Calculated properties

r2SCAN meta-GGA run on gamma-brass Ag₅Zn₈ finished: cell volume per atom = 15.4 Å³ per atom; vs observed: volume = 15.62 Å³/atom (diffraction)
DFT-LDA run on lithium niobate-type zinc metagermanate, ε_[112̄0] = +2%, uniaxial finished: cell volume per atom = 9.3 Å³ per atom
r2SCAN meta-GGA run on monoclinic MgCuAl₄ (space group C2/m, #12) finished: cell volume per atom = 16.0 Å³ per atom
rev-vdW-DF2 run on YbCl2 (space group Pbca) finished: cell volume per atom = 24.4 Å³ per atom; vs observed: volume = 25.61 Å³/atom (diffraction)